DFT results

titanium vanadium zinc carbide TiV3Zn2C2 (P3m1, no. 156) by r2SCAN → volume per atom 12.2 Å3/atom
W3VC4 (Pmm2) by PET-OMat-S (machine-learned potential) → volume per atom 10.3 Å3/atom
Sm2Mn3Sb4S12 (P-1, no. 2) by r²SCAN shifted to the HSE06 gap → long-wavelength index of refraction 3.03, clamped-ion dielectric permittivity ε(∞) 9.17, refractive index at a wavelength of 589 nm 3.55, birefringence in the long-wavelength limit 0.258, birefringence Δn at 589 nm 0.393, absorption threshold for vertical transitions at α = 1 μm⁻¹ 2.07 eV
Pd20Sb7 (R-3) by r2SCAN → ⟨V_Bader⟩(Pd) 16.4 Å^3, ⟨V_Bader⟩(Sb) 17.1 Å^3
Ti-V-Zn compound TiVZn6 (P-6m2, no. 187) by r2SCAN → ωp 2.35 eV, rms Fermi velocity ⟨v_F²⟩^(1/2) 2.49 ×10⁵ m/s, product of resistivity and mean free path 27.2 ×10⁻¹⁶ Ω m², minimum plasma energy ħω_p 2.34 eV, max. plasma freq. 2.36 eV, ρλ along the most favorable axis 21.2 ×10⁻¹⁶ Ω m²
hexagonal CrH (P63/mmc) by vdW-DF-cx → spin magnetic moment μS on the chromium atom 0.00 Bohr magnetons
orthorhombic perovskite barium zirconium sulfide by Boltzmann equation in r²SCAN+rVV10 → coherence fraction κC/(κP + κC) at 300 K from r2SCAN BTE calculations 21.99 %, max/min LTC anisotropy at 300 K (DFT-r2SCAN + BTE) 1.15, lattice contribution to the thermal conductivity along the least conducting axis at 300 K, calculated by solving the BTE with the r²SCAN functional 1.84 W/m-K, average phonon linewidth-to-frequency ratio at 300 K from the Boltzmann transport equation with r2SCAN 4.42 %, Tr(κL)/3 at 300 K from DFT (r2SCAN) and the Boltzmann transport equation 1.97 W/m-K; vs expt.: thermal conductivity = 1.55 W/(m K) (295 K, time-domain thermoreflectance)
C21H14BrClN2 (P-1), Cl vacancy, in equilibrium with the phases into which the crystal would decompose by r²SCAN+rVV10 with HSE06 band edges (remark: further charges may be stable) → E_f(q = 0, EF = E_VBM) 1.21 eV, E_f(q = -1, EF = E_VBM) 4.60 eV
calcium tin telluride Ca4SnTe5 (I4/mmm, no. 139) by r²SCAN+rVV10 → calculated Eg 0.84 eV
NaMoP2O7 (P21/c, no. 14) by r²SCAN+U (remark: Some of its fitted couplings may be false, so none of these values can be relied on) → average spin moment per Mo atom including induced moments 3 Bohr magnetons
Ge5SnS5Te (P3m1, no. 156), -2.4% biaxial strain parallel to (0001) by rVV10 → εzz (z normal to the (0001) plane) 3.530 %
Fe2AsCl (R3m) by SCAN → average DOS within approximately ±0.2 eV of the Fermi level 0.709 states/eV per atom, mean Fermi velocity ⟨vF⟩ 1.849 10⁵ m/s, spin polarization ratio near the Fermi energy -58.50 %, maximum local spin moment 3.086 Bohr magnetons
MgCN2 (Pnma) by LDA → calculated Eg (direct) 4.443 eV
Ba5V5O14 (C2/m) by r²SCAN+U → energy above the convex hull 3 meV/atom, calculated density 5.53 g/cc
CdAl4P4S (R3m, no. 160) by PBEsol (remark: without LO-TO splitting) → highest optical phonon frequency at Γ 473 cm⁻¹
hafnium titanium arsenide Hf3Ti4As4 (Immm, no. 71) by r2SCAN → volume per atom 17.5 Å3/atom